Eu4Ge4O11 (Cmm2)
functional: DFT (r2SCAN)
mean net atomic charge of Eu from Bader analysis: 1.77 e
mean net atomic charge of Ge from Bader analysis: 2.00 e
mean net atomic charge of O from Bader analysis: -1.37 e

Al9Ir2 (P21/c), Al 2p core electrons, reference: aluminium, in space group 225
functional: DFT (r2SCAN)
Fermi-level-referenced binding energy (BE): 72.58 eV
core-level shift: -0.12 eV
core-level binding energy shift due to initial-state effects: -0.31 eV
final-state screening contribution to the chemical shift: 0.20 eV

Ag6ClFSe2 (R3)
functional: DFT (r2SCAN)
electron mass m* in the basal (ab) plane: 0.47 m_e
me*[001]: 0.31 m_e

As3Cd2I (C2/c)
functional: r2SCAN+rVV10
elastic stiffness constant C44: 22.3 GPa
elastic stiffness constant C55: 19.8 GPa
elastic stiffness constant C66: 28.6 GPa
elastic stiffness constant C15: -5.1 GPa
elastic stiffness constant C25: -3.8 GPa
elastic stiffness constant C35: -3.1 GPa

KCuPO4 (Cmce)
functional: r2SCAN+U
number of electrons in occupied 2p states per O atom: 5.1
barycentre of the filled part of the O 2p band referenced to the valence band edge Ev: -2.89 eV

C2N4Si (Pn-3m), under an applied pressure of 2 GPa
functional: hybrid DFT (HSE06)
average volume per atom: 20.5 Å³/atom

FLa3O8Si2 (C2/c)
functional: r2SCAN shifted to the HSE06 gap
n(589 nm) nearly ⊥ bc: 1.78
n (E ∥ b, λ = 589 nm): 1.80
refractive index (589 nm, 5° from c): 1.81

KSi2P3 (C2/c)
functional: PBE+D3
theoretical Eg^dir: 1.09 eV

CoLaNi4 (Cmmm)
functional: DFT (r2SCAN)
magnetic moment: 0.54 μB/atom

Al12RhRu (Amm2), neutral rhodium monovacancy, 56-atom host supercell, chemical potentials taken from the elemental phases
functional: PET-MAD-S 1.6 (machine-learned potential)
E_f: 4.00 eV

L10 PdZn (P4/mmm)
functional: DFT (r2SCAN)
average volume per atom: 13.9 Å³/atom
experiment: volume = 14.06 Å³/atom (diffraction)

AlSb(110) (F-43m) with a Hf(10-11) (P63/mmc) overlayer
functional: r2SCAN+rVV10
remark: this method failed a lab check: work of separation
work of interfacial separation: 2.30 J/m²